Calculated properties

| Crystal | Space group | System | Theory | Remark | Result | experiment |
|---|---|---|---|---|---|---|
| Lu2InGa3O9 | #185 | - | r²SCAN | - | average volume per atom 12 A^3/atom | - |
| NaNCO | #160 | +1.5% equibiaxial strain in (0001) | mBJ | - | effective mass of electrons 0.71 m_e | - |
| MoBr6 | #229 | - | r2SCAN+rVV10 | doubtful | direction-averaged hole mass mh (harmonic mean) 2.405 m_e | - |
| Rb2SeBr4 | #123 | - | r2SCAN+rVV10 with independent particles and HSE06's gap, at 589 nm | - | optical birefringence at λ = 589 nm (provided ħω is below the direct bandgap) 0.612; index of refraction at λ = 589 nm (if hν is below the direct bandgap) 2.06 | - |
| Sc2InAlN4 | #160 | - | LDA | - | computed band-gap energy 0.9 eV | - |
| AuAg2Cd | #164 | - | GGA-PBEsol | - | elastic modulus C13 87.54 GPa; elastic modulus C33 182.6 GPa; elastic modulus C44 27.46 GPa; Drude plasma energy ħω_p averaged over directions 7.836 eV; Drude plasma frequency for light polarized in the basal plane 7.779 eV; unscreened plasma frequency along c 7.949 eV | - |
| La3ScN | #221 | - | GGA-PBEsol | - | B0 61 GPa | - |
| TlLa5Se8 | #82 | - | HSE | - | computed band-gap energy 1.9 eV | - |
| Rb3NbS4 | #62 | - | r2SCAN+rVV10 | - | formation energy -1.5 eV atom⁻¹ | - |
| K2CoH5 | #123 | - | r²SCAN | - | formation energy -0.2 eV atom⁻¹ | - |
| CsCr2OS2 | #51 | - | r2SCAN+rVV10 | - | calculated density 4.53 g/cc; E_hull (compound itself excluded from the hull) 2 meV atom⁻¹; atomisation energy per atom 4.39 eV atom⁻¹; density of states at the Fermi level 0.22 per eV per atom | - |
| Lu2HgF8 | #63 | - | HSE | - | average volume per atom 17 A^3/atom | - |
| CuReO4 | #146 | - | r²SCAN | - | magnetization M 0.0 μB/atom | - |
| Eu2H3Cl | P-3m1 | - | r²SCAN | - | formation energy -1.2 eV atom⁻¹ | - |
| Ca5Pd6Ge6 | #229 | - | a learned potential, quasi-harmonic to first order, on a structure that the potential relaxed and DFT didn't | - | axial thermal expansivity (1/c)(dc/dT) at 300 K from an ML potential 13.1 ppm/°C | - |
| SrMnO2 | P2/m | - | r2SCAN+U | - | computed smallest direct gap 2.15 eV | - |
| Ta3Ni4Si4 | Immm | - | GGA-PBE | - | B0 210 GPa | - |
| fluorite-type PtSn2 | - | - | optB86b-vdW | - | density of states N(E) averaged over approximately EF ± 0.2 eV 0.355 states/eV per atom; mean Fermi velocity ⟨vF⟩ 9.070 10⁵ m/s | - |
| AlN: AlN with 1 C and 3 O added, and 1 Al and 2 N removed, in charge state −1, structure c6dff5 | - | - | r²SCAN | - | energy difference ΔE with respect to the starting configuration -3.36 eV | - |
| BaIrP | #198 | - | r2SCAN+rVV10 | - | elastic shear modulus 37 GPa; modulus of elasticity 99 GPa | - |
| Cu2BrCl | #115 | - | GGA-PBE | - | average volume per atom 22 A^3/atom | - |
| SmMg3Tl2 | C2/m | - | r²SCAN | - | calculated density 7.18 g/cc; E_hull (compound itself excluded from the hull) -17 meV atom⁻¹; density of states at the Fermi level 0.33 per eV per atom | - |
| B1 HfN | - | - | GGA-PBEsol | without LO-TO splitting | top zone-centre optical mode 503 cm⁻¹ | - |
| LuBr2F | #194 | - | r2SCAN+rVV10 | - | formation energy -2.8 eV atom⁻¹ | - |
| Hf2TiC3 | Immm | (001) surface, 14.3 Å film | GGA-PBEsol | - | computed band-gap energy 0.0 eV | - |
| SrPd2P2 | #139 | - | optB88-vdW | - | average volume per atom 18 A^3/atom | volume = 17.48 Å³/atom (diffraction) |
| LaRh2B2C | #139 | - | TPSS | - | density of states N(E) averaged over approximately EF ± 0.2 eV 0.368 states/eV per atom | - |
| LuScRu2 | #225 | - | r²SCAN | - | calculated density 10.17 g/cc; E_hull (compound itself excluded from the hull) 7 meV atom⁻¹; atomisation energy per atom 5.73 eV atom⁻¹; density of states at the Fermi level 0.75 per eV per atom | - |
| α-Ta | - | - | revPBE | - | average volume per atom 19 A^3/atom | volume = 18.06 Å³/atom (diffraction) |
| TiPtSiGe | #31 | +1% strain applied along the [100] axis | GGA-PBE | doubtful: the average over energy may be far from the value at the Fermi level itself, and can even change the other way | density of states N(E) averaged over approximately EF ± 0.2 eV 0.412 states/eV per atom | - |
| CsPdBr3 | #12 | - | HSE | - | computed smallest direct gap 2.54 eV | - |
| SrMg2As2 | #164 | lattice fixed to that of SrCd2As2 | HSE06@PBE | - | computed minimum direct band gap 2.222 eV | - |